Calculated properties

r2SCAN+rVV10 gives CrPS4 (P-1) (at 600 K) a median heat-carrier MFP of 17 nm, a median phonon group velocity (heat-carrying modes) of 2.9 km/s and a thermal-conductivity-weighted median phonon lifetime of 5.4 ps. DFT-HSE06 predicts that a germanium atom occupying a titanium lattice site in antiferrodistortive SrTiO3 (1 of 8 replaced) has a computed maximum gap around the Fermi energy of 3.434 eV and a computed energy of the lowest unoccupied state relative to the highest occupied state of 3.434 eV. In the lab, undoped SrTiO3 (perovskite, I4/mcm) shows a band gap of 3.26 eV (single crystal, 3 K, optical absorption). DFT-r2SCAN gives hafnium dissolved at low concentration in Ru4Al3B2 (P4/mmm) (remark: it replaces Al; with a chemical potential of -1.45 eV for the replaced atom) a ΔH_sol (elemental solute reference) of -1.70 eV. DFT-r2SCAN gives Ag2ZnGeS4 (P-42m) an E_f of -0.45 eV atom⁻¹. As measured, Ag2ZnGeS4 (phase not stated) has a formation enthalpy of -449.2 kJ/mol (298 K).